Simulation summary

When CaCuSi (space group #44) is calculated with r2SCAN meta-GGA, the elastic constant (C44) is 46.9 GPa, the elastic constant (C55) is 71.2 GPa and the elastic constant (C66) is 45.8 GPa.

We ran r2SCAN meta-GGA on Li2AgZnF8 (space group #65) and found that its mean Bader charge (Li) is 0.92 e, its mean Bader charge (Ag) is 1.73 e, its mean Bader charge (Zn) is 1.59 e and its mean Bader charge (F) is -0.65 e.

We ran r2SCAN meta-GGA on Hf6Sn2As (space group P-62m) and found that its formation energy is -0.6 eV per atom.

When Fe7ZnAl4 (space group P-3m1) is calculated with r2SCAN meta-GGA, the mean Bader charge (Fe) is -0.67 e, the mean Bader charge (Zn) is -0.15 e and the mean Bader charge (Al) is 1.21 e.

When Al2B6N5P3 (space group P3m1) (-1% uniaxial strain along [1-100]) is calculated with LAK, the calculated smallest direct gap is 1.374 eV.

When PdAlF6 (space group P-1) is calculated with r²SCAN shifted to the HSE06 gap, the onset of direct absorption at 1 per μm is 2.95 eV, the calculated onset above band gap is 0.03 eV, the onset of direct absorption at 10 per μm is 4.01 eV, the direct absorption at 589 nm is 0.00 per μm and the efficiency of an ideal solar cell 0.5 μm thick by direct absorption is 2.4 %.

When Bi2Se3 (bismuth selenide) (space group #159) is calculated with HSE06 hybrid DFT, the mean electron effective mass is 0.24 electron masses. Experimentally, Bi2Se3 (trigonal, R-3m) has an electron mass of 0.15 m_e (density-of-states).

We ran AMSET without the carriers' screening of phonons (r²SCAN's bands fitted to HSE06's, with spin-orbit coupling) on AgCd2GaSe2S2 (space group Cm) and found that its share of polar phonons in the pure crystal's scattering of electrons at 600 K is 95 %, its ratio of the best axis's peak power factor with electrons at 600 K by AMSET to the worst axis's at that doping is 1.8, its peak power factor with electrons at 600 K by AMSET along the best axis is 5.0 μW/(cm K²), its conductivity with 10¹⁹ electrons per cm³ at 600 K by AMSET is 104 S/cm and its mobility with 10¹⁹ electrons per cm³ at 600 K by AMSET is 65 cm²/(V s).

When the (010) surface of MgZnSe2 (space group Pmc21) (21.3 Å film) is calculated with PBEsol+D3, the surface ionization energy is 5.9 eV.

When K3BiO3 (space group #217) is calculated with r2SCAN meta-GGA, the bulk over shear modulus is 1.84, the longitudinal sound speed is 3.52 km/s, the transverse sound speed is 1.98 km/s, the mean sound speed is 2.20 km/s, the Debye temperature is 234 K and the minimum lattice thermal conductivity is 0.53 W/(m K).

When ZnAs2 (space group P21/c) is calculated with vdW-DF2, the formation energy is -0.2 eV per atom. In experiments on it, the formation enthalpy is -73.61 kJ/mol (emf of a molten-salt cell).

When Lu2NiMnO6 (space group #14) (temperature: 600 K) is calculated with r²SCAN+U, the lattice thermal conductivity within one 100 nm grain (a) is 2.5 W/(m K), the lattice thermal conductivity within one 100 nm grain (b) is 2.6 W/(m K) and the lattice thermal conductivity within one 100 nm grain (c) is 2.4 W/(m K).

When BaPt2Si4 (space group I4/mmm) is calculated with r2SCAN meta-GGA, the unscreened plasma energy of free electrons is 4.46 eV, the least unscreened plasma energy over polarisations is 4.36 eV, the lowest plasmon is 13.20 eV, the plasmonic quality −ε1/ε2 at 633 nm is 0.47, the sunlight absorbed by an opaque piece is 38 % and the daylight through a 10 nm film is 32 %.

When alpha-Sr2V2O7 (space group P-1) is calculated with r2SCAN meta-GGA, the hole mass (at 20° from b) is 20 m_e and the hole mass (at 21° from a) is 33 m_e.

When Li2PuO4 (space group #62) is calculated with r2SCAN meta-GGA, the hole mass (along b) is 2.5 m_e and the hole mass (along c) is 2.7 m_e.

When CdHg2ZnTe3S (space group Cm) is calculated with GGA-PBEsol, the bulk modulus is 47 GPa.